## orthorhombic CuSr₂O₃ (space group Immm, no. 71)
r²SCAN results
wavenumber of the lowest-lying optical phonon at the Brillouin zone centre (negative if imaginary): 120.0 1/cm
average linear thermal expansion coefficient at room temperature: 11.70 ×10⁻⁶ K⁻¹
heat-capacity-weighted average of the mode Grüneisen parameters at room temperature: 1.506
CP(T = 300 K): 131.70 J/(mol K)
third-law entropy at 298.15 K: 146.58 J/(mol K)

## trigonal SrPb₂S₃ (space group P-3m1, no. 164)
r²SCAN results
wavenumber of the lowest-lying optical phonon at the Brillouin zone centre (negative if imaginary): 41.09 1/cm
average linear thermal expansion coefficient at room temperature: 19.81 ×10⁻⁶ K⁻¹
in-plane (⊥ c) coefficient of linear thermal expansion at room temperature: 21.68 ×10⁻⁶ K⁻¹
c-axis coefficient of thermal expansion (CTE) at room temperature: 16.07 ×10⁻⁶ K⁻¹
heat-capacity-weighted average of the mode Grüneisen parameters at room temperature: 2.276
CP(T = 300 K): 149.88 J/(mol K)

## orthorhombic NbTaAs₂ (space group Imm2, no. 44)
PBEsol results
wavenumber of the lowest-lying optical phonon at the Brillouin zone centre (negative if imaginary): 134.0 1/cm
average linear thermal expansion coefficient at room temperature: 6.022 ×10⁻⁶ K⁻¹
heat-capacity-weighted average of the mode Grüneisen parameters at room temperature: 1.480
CP(T = 300 K): 92.60 J/(mol K)
third-law entropy at 298.15 K: 114.56 J/(mol K)

## cubic Au₂YMg (space group Fm-3m, no. 225)
LDA results
wavenumber of the lowest-lying optical phonon at the Brillouin zone centre (negative if imaginary): 61.75 1/cm
average linear thermal expansion coefficient at room temperature: 14.01 ×10⁻⁶ K⁻¹
heat-capacity-weighted average of the mode Grüneisen parameters at room temperature: 2.103
CP(T = 300 K): 100.28 J/(mol K)
third-law entropy at 298.15 K: 179.88 J/(mol K)

## cubic RhIrScMg (space group F-43m, no. 216)
PET-OMAD-S (machine-learned potential) results
wavenumber of the lowest-lying optical phonon at the Brillouin zone centre (negative if imaginary): 151.8 1/cm
average linear thermal expansion coefficient at room temperature: 10.32 ×10⁻⁶ K⁻¹
heat-capacity-weighted average of the mode Grüneisen parameters at room temperature: 1.816
CP(T = 300 K): 93.60 J/(mol K)
third-law entropy at 298.15 K: 122.80 J/(mol K)

## orthorhombic Ge₃SiO₈ (space group Pmmm, no. 47)
PET-OMAD-S (machine-learned potential) results
wavenumber of the lowest-lying optical phonon at the Brillouin zone centre (negative if imaginary): 122.5 1/cm
average linear thermal expansion coefficient at room temperature: 5.366 ×10⁻⁶ K⁻¹
heat-capacity-weighted average of the mode Grüneisen parameters at room temperature: 1.215
CP(T = 300 K): 201.6 J/(mol K)
third-law entropy at 298.15 K: 156.8 J/(mol K)

## B33 PtHf
PBEsol results
wavenumber of the lowest-lying optical phonon at the Brillouin zone centre (negative if imaginary): 89.08 1/cm
average linear thermal expansion coefficient at room temperature: 7.436 ×10⁻⁶ K⁻¹
heat-capacity-weighted average of the mode Grüneisen parameters at room temperature: 1.900
CP(T = 300 K): 49.86 J/(mol K)
third-law entropy at 298.15 K: 84.06 J/(mol K)

## trigonal MgCd₂S₂Te (space group P3m1, no. 156)
PBEsol results
wavenumber of the lowest-lying optical phonon at the Brillouin zone centre (negative if imaginary): 32.10 1/cm
average linear thermal expansion coefficient at room temperature: 4.010 ×10⁻⁶ K⁻¹
heat-capacity-weighted average of the mode Grüneisen parameters at room temperature: 0.423
CP(T = 300 K): 140.34 J/(mol K)
third-law entropy at 298.15 K: 223.68 J/(mol K)

## TiWRu6 (space group P4/mmm)
PBEsol results
wavenumber of the lowest-lying optical phonon at the Brillouin zone centre (negative if imaginary): 115.4 1/cm
average linear thermal expansion coefficient at room temperature: 7.819 ×10⁻⁶ K⁻¹
heat-capacity-weighted average of the mode Grüneisen parameters at room temperature: 2.429
CP(T = 300 K): 198.96 J/(mol K)
third-law entropy at 298.15 K: 268.88 J/(mol K)

## orthorhombic Al₂Ga₃InAs₆ (space group Pmm2, no. 25)
PET-OMAD-S (machine-learned potential) results
wavenumber of the lowest-lying optical phonon at the Brillouin zone centre (negative if imaginary): 44.64 1/cm
average linear thermal expansion coefficient at room temperature: 4.739 ×10⁻⁶ K⁻¹
heat-capacity-weighted average of the mode Grüneisen parameters at room temperature: 0.548
CP(T = 300 K): 277.2 J/(mol K)
third-law entropy at 298.15 K: 402.0 J/(mol K)

## tetragonal Pt₃Nb (space group P4/mmm, no. 123)
r²SCAN results
wavenumber of the lowest-lying optical phonon at the Brillouin zone centre (negative if imaginary): 75.38 1/cm
average linear thermal expansion coefficient at room temperature: 8.845 ×10⁻⁶ K⁻¹
heat-capacity-weighted average of the mode Grüneisen parameters at room temperature: 2.563
CP(T = 300 K): 100.16 J/(mol K)
third-law entropy at 298.15 K: 155.36 J/(mol K)

## scheelite-type VLuO₄
PBEsol results
wavenumber of the lowest-lying optical phonon at the Brillouin zone centre (negative if imaginary): 112.0 1/cm
average linear thermal expansion coefficient at room temperature: 6.277 ×10⁻⁶ K⁻¹
heat-capacity-weighted average of the mode Grüneisen parameters at room temperature: 1.107
CP(T = 300 K): 112.38 J/(mol K)
third-law entropy at 298.15 K: 115.26 J/(mol K)
expt.: VLuO4 (zircon, I41/amd): linear thermal expansion coefficient = 6.34 10⁻⁶/K (298 to 1273 K, average over axes, high-temperature XRD)

## tetragonal SnAu₂ (space group I4/mmm, no. 139)
PBEsol results
wavenumber of the lowest-lying optical phonon at the Brillouin zone centre (negative if imaginary): 74.36 1/cm
average linear thermal expansion coefficient at room temperature: 21.64 ×10⁻⁶ K⁻¹
in-plane (⊥ c) coefficient of linear thermal expansion at room temperature: 27.03 ×10⁻⁶ K⁻¹
c-axis coefficient of thermal expansion (CTE) at room temperature: 10.86 ×10⁻⁶ K⁻¹
heat-capacity-weighted average of the mode Grüneisen parameters at room temperature: 3.262
CP(T = 300 K): 79.02 J/(mol K)

## rhombohedral GaAl₃PAs₃ (space group R3m, no. 160)
PET-OMAD-S (machine-learned potential) results
wavenumber of the lowest-lying optical phonon at the Brillouin zone centre (negative if imaginary): 54.58 1/cm
average linear thermal expansion coefficient at room temperature: 4.314 ×10⁻⁶ K⁻¹
in-plane (⊥ c) coefficient of linear thermal expansion at room temperature: 4.611 ×10⁻⁶ K⁻¹
c-axis coefficient of thermal expansion (CTE) at room temperature: 3.718 ×10⁻⁶ K⁻¹
heat-capacity-weighted average of the mode Grüneisen parameters at room temperature: 0.544
CP(T = 300 K): 177.28 J/(mol K)

## CdZr2Al (space group P4/mmm)
PBEsol results
wavenumber of the lowest-lying optical phonon at the Brillouin zone centre (negative if imaginary): 95.32 1/cm
average linear thermal expansion coefficient at room temperature: 10.03 ×10⁻⁶ K⁻¹
heat-capacity-weighted average of the mode Grüneisen parameters at room temperature: 1.529
CP(T = 300 K): 96.72 J/(mol K)
third-law entropy at 298.15 K: 134.28 J/(mol K)

## trigonal MgSiN₂ (space group P3m1, no. 156)
r²SCAN results
wavenumber of the lowest-lying optical phonon at the Brillouin zone centre (negative if imaginary): 219.5 1/cm
average linear thermal expansion coefficient at room temperature: 4.447 ×10⁻⁶ K⁻¹
in-plane (⊥ c) coefficient of linear thermal expansion at room temperature: 4.918 ×10⁻⁶ K⁻¹
c-axis coefficient of thermal expansion (CTE) at room temperature: 3.505 ×10⁻⁶ K⁻¹
heat-capacity-weighted average of the mode Grüneisen parameters at room temperature: 0.927
CP(T = 300 K): 62.40 J/(mol K)
expt.: MgSiN2 (Pna21): linear thermal expansion coefficient = 3.82 10⁻⁶/K (polycrystal, 300 K), linear thermal expansion coefficient = 4 10⁻⁶/K (along c, 300 K, neutron powder diffraction), heat capacity = 61.72 J/(mol K) (polycrystal, 300 K, adiabatic calorimetry)

## orthorhombic GeSi₃ (space group Cmcm, no. 63)
PBEsol results
wavenumber of the lowest-lying optical phonon at the Brillouin zone centre (negative if imaginary): 78.44 1/cm
average linear thermal expansion coefficient at room temperature: 3.099 ×10⁻⁶ K⁻¹
heat-capacity-weighted average of the mode Grüneisen parameters at room temperature: 0.487
CP(T = 300 K): 83.16 J/(mol K)
third-law entropy at 298.15 K: 90.72 J/(mol K)

## trigonal InBPAs (space group P3m1, no. 156)
PET-OMAD-S (machine-learned potential) results
wavenumber of the lowest-lying optical phonon at the Brillouin zone centre (negative if imaginary): 73.38 1/cm
average linear thermal expansion coefficient at room temperature: 7.921 ×10⁻⁶ K⁻¹
in-plane (⊥ c) coefficient of linear thermal expansion at room temperature: 13.51 ×10⁻⁶ K⁻¹
c-axis coefficient of thermal expansion (CTE) at room temperature: -3.249 ×10⁻⁶ K⁻¹
heat-capacity-weighted average of the mode Grüneisen parameters at room temperature: 0.987
CP(T = 300 K): 83.80 J/(mol K)

## cubic LaAg₂Ca (space group Fm-3m, no. 225)
r²SCAN results
wavenumber of the lowest-lying optical phonon at the Brillouin zone centre (negative if imaginary): 56.93 1/cm
average linear thermal expansion coefficient at room temperature: 15.81 ×10⁻⁶ K⁻¹
heat-capacity-weighted average of the mode Grüneisen parameters at room temperature: 1.507
CP(T = 300 K): 102.00 J/(mol K)
third-law entropy at 298.15 K: 194.76 J/(mol K)

## orthorhombic Al₂GaIn₃As₆ (space group Pmm2, no. 25)
r²SCAN results
wavenumber of the lowest-lying optical phonon at the Brillouin zone centre (negative if imaginary): 49.53 1/cm
average linear thermal expansion coefficient at room temperature: 5.031 ×10⁻⁶ K⁻¹
heat-capacity-weighted average of the mode Grüneisen parameters at room temperature: 0.661
CP(T = 300 K): 278.2 J/(mol K)
third-law entropy at 298.15 K: 404.0 J/(mol K)

## rhombohedral BiInS₂ (space group R3m, no. 160)
PET-OMAD-S (machine-learned potential) results
wavenumber of the lowest-lying optical phonon at the Brillouin zone centre (negative if imaginary): 45.59 1/cm
average linear thermal expansion coefficient at room temperature: 19.26 ×10⁻⁶ K⁻¹
heat-capacity-weighted average of the mode Grüneisen parameters at room temperature: 1.364
CP(T = 300 K): 98.76 J/(mol K)
third-law entropy at 298.15 K: 178.44 J/(mol K)

## orthorhombic SiO₂ (space group C222₁, no. 20), P = 4 GPa
PET-OMAD-S (machine-learned potential) results
wavenumber of the lowest-lying optical phonon at the Brillouin zone centre (negative if imaginary): 55.15 1/cm
average linear thermal expansion coefficient at room temperature: 10.13 ×10⁻⁶ K⁻¹
heat-capacity-weighted average of the mode Grüneisen parameters at room temperature: 0.565
CP(T = 300 K): 45.03 J/(mol K)
third-law entropy at 298.15 K: 44.67 J/(mol K)
expt.: SiO2 (amorphous, fused quartz) at ambient pressure: heat capacity = 45 J/(mol K); SiO2 (amorphous, silica glass) at ambient pressure: linear thermal expansion coefficient = 0.55 10⁻⁶/K; SiO2 (cristobalite) at ambient pressure: standard entropy = 42.68 J/(mol K) (298 K); SiO2 (quartz, P3121) at ambient pressure: Grüneisen parameter = 0.667

## tetragonal In₄P₂AsSb (space group P-42m, no. 111)
PET-OMAD-S (machine-learned potential) results
wavenumber of the lowest-lying optical phonon at the Brillouin zone centre (negative if imaginary): 48.02 1/cm
average linear thermal expansion coefficient at room temperature: 5.455 ×10⁻⁶ K⁻¹
heat-capacity-weighted average of the mode Grüneisen parameters at room temperature: 0.644
CP(T = 300 K): 187.84 J/(mol K)
third-law entropy at 298.15 K: 299.76 J/(mol K)

## hexagonal ZrSiC₂ (space group P6₃mc, no. 186)
PET-OMAD-S (machine-learned potential) results
wavenumber of the lowest-lying optical phonon at the Brillouin zone centre (negative if imaginary): 55.52 1/cm
average linear thermal expansion coefficient at room temperature: 3.241 ×10⁻⁶ K⁻¹
in-plane (⊥ c) coefficient of linear thermal expansion at room temperature: 6.953 ×10⁻⁶ K⁻¹
c-axis coefficient of thermal expansion (CTE) at room temperature: -4.183 ×10⁻⁶ K⁻¹
heat-capacity-weighted average of the mode Grüneisen parameters at room temperature: 0.704
CP(T = 300 K): 69.80 J/(mol K)

## B33 PdZr
r²SCAN results
wavenumber of the lowest-lying optical phonon at the Brillouin zone centre (negative if imaginary): 103.4 1/cm
average linear thermal expansion coefficient at room temperature: 8.365 ×10⁻⁶ K⁻¹
heat-capacity-weighted average of the mode Grüneisen parameters at room temperature: 1.704
CP(T = 300 K): 49.62 J/(mol K)
third-law entropy at 298.15 K: 77.40 J/(mol K)

## MoRu (space group Pmmn)
PBEsol results
wavenumber of the lowest-lying optical phonon at the Brillouin zone centre (negative if imaginary): 79.49 1/cm
average linear thermal expansion coefficient at room temperature: 7.056 ×10⁻⁶ K⁻¹
heat-capacity-weighted average of the mode Grüneisen parameters at room temperature: 2.229
CP(T = 300 K): 49.38 J/(mol K)
third-law entropy at 298.15 K: 67.66 J/(mol K)

## TiRuNiAl (space group P4mm)
r²SCAN results
wavenumber of the lowest-lying optical phonon at the Brillouin zone centre (negative if imaginary): 173.1 1/cm
average linear thermal expansion coefficient at room temperature: 8.139 ×10⁻⁶ K⁻¹
in-plane (⊥ c) coefficient of linear thermal expansion at room temperature: 6.568 ×10⁻⁶ K⁻¹
c-axis coefficient of thermal expansion (CTE) at room temperature: 11.28 ×10⁻⁶ K⁻¹
heat-capacity-weighted average of the mode Grüneisen parameters at room temperature: 1.720
CP(T = 300 K): 92.04 J/(mol K)

## cubic Ba₂P (space group Fm-3m, no. 225)
r²SCAN results
wavenumber of the lowest-lying optical phonon at the Brillouin zone centre (negative if imaginary): 77.70 1/cm
average linear thermal expansion coefficient at room temperature: 13.76 ×10⁻⁶ K⁻¹
heat-capacity-weighted average of the mode Grüneisen parameters at room temperature: 1.214
CP(T = 300 K): 75.42 J/(mol K)
third-law entropy at 298.15 K: 142.80 J/(mol K)

## cubic HfNH (space group F-43m, no. 216)
PET-OMAD-S (machine-learned potential) results
wavenumber of the lowest-lying optical phonon at the Brillouin zone centre (negative if imaginary): 430.0 1/cm
average linear thermal expansion coefficient at room temperature: 6.793 ×10⁻⁶ K⁻¹
heat-capacity-weighted average of the mode Grüneisen parameters at room temperature: 1.697
CP(T = 300 K): 42.51 J/(mol K)
third-law entropy at 298.15 K: 44.94 J/(mol K)

## rhombohedral Ca₂NF (space group R-3m, no. 166)
PBEsol results
wavenumber of the lowest-lying optical phonon at the Brillouin zone centre (negative if imaginary): 133.9 1/cm
average linear thermal expansion coefficient at room temperature: 20.26 ×10⁻⁶ K⁻¹
in-plane (⊥ c) coefficient of linear thermal expansion at room temperature: 17.15 ×10⁻⁶ K⁻¹
c-axis coefficient of thermal expansion (CTE) at room temperature: 26.48 ×10⁻⁶ K⁻¹
heat-capacity-weighted average of the mode Grüneisen parameters at room temperature: 1.825
CP(T = 300 K): 89.76 J/(mol K)

## tetragonal ScCaSb (space group I4/mmm, no. 139)
PET-OMAD-S (machine-learned potential) results
wavenumber of the lowest-lying optical phonon at the Brillouin zone centre (negative if imaginary): 81.75 1/cm
average linear thermal expansion coefficient at room temperature: 12.48 ×10⁻⁶ K⁻¹
heat-capacity-weighted average of the mode Grüneisen parameters at room temperature: 1.205
CP(T = 300 K): 72.81 J/(mol K)
third-law entropy at 298.15 K: 111.39 J/(mol K)

## cubic VAu₃Te₄ (space group P-43m, no. 215)
PET-OMAD-S (machine-learned potential) results
wavenumber of the lowest-lying optical phonon at the Brillouin zone centre (negative if imaginary): 38.17 1/cm
average linear thermal expansion coefficient at room temperature: 8.115 ×10⁻⁶ K⁻¹
heat-capacity-weighted average of the mode Grüneisen parameters at room temperature: 0.421
CP(T = 300 K): 193.28 J/(mol K)
third-law entropy at 298.15 K: 364.96 J/(mol K)